First-principles data

With r2SCAN+rVV10, we obtain for the sodium cerium copper telluride Na2CeCu2Te4 (space group C2/m) an E$_{form}$ of -0.88 eV/atom. Calculations on PtAuZn$_{2}$ (space group Pmmm) with r2SCAN yield an E$_{form}$ of -0.41 eV/atom. Calculations on ordered Ba$_{0.5}$Sr$_{0.5}$Zn$_{5}$ (space group Pmmm) with r2SCAN yield an E$_{form}$ of -0.20 eV/atom. With r2SCAN+rVV10, we obtain for WO$_{2}$F$_{2}$ (space group Pmc2$_{1}$) an E$_{form}$ of -2.58 eV/atom. Calculations on Li$_{3}$VSe$_{4}$ (space group Imm2) with PBEsol yield an E$_{form}$ of -0.76 eV/atom. With r2SCAN+U+rVV10, we obtain for Sr$_{2}$CuO$_{2}$IBr (space group I4mm) an E$_{form}$ of -2.13 eV/atom. With r2SCAN, we obtain for pyrite IrO$_{2}$ an E$_{form}$ of -0.87 eV/atom. Experimentally, IrO2 (P42/mnm) has a formation enthalpy of -58 kcal/mol (298 K). Calculations on scheelite-type PbWO4 (space group I41/a) with vdW-DF2 yield an E$_{form}$ of -2.29 eV/atom. Measurements on it find a formation enthalpy of -1121 kJ/mol (298 K, Kubaschewski's thermochemical tables). Calculations on La$_{2}$RhC (space group Immm) with PBEsol yield an E$_{form}$ of -0.27 eV/atom. With SevenNet-l3i5 (machine-learned potential), we obtain for Ag$_{3}$SiTe$_{4}$ (space group Pmn2$_{1}$) an E$_{form}$ of -0.12 eV/atom. With r2SCAN+rVV10, we obtain for CsTlZn$_{2}$Cl$_{6}$ (space group C2/c) an E$_{form}$ of -1.57 eV/atom. With HSE06, we obtain for Ca2PtH2 (space group P-3m1) an E$_{form}$ of -0.57 eV/atom.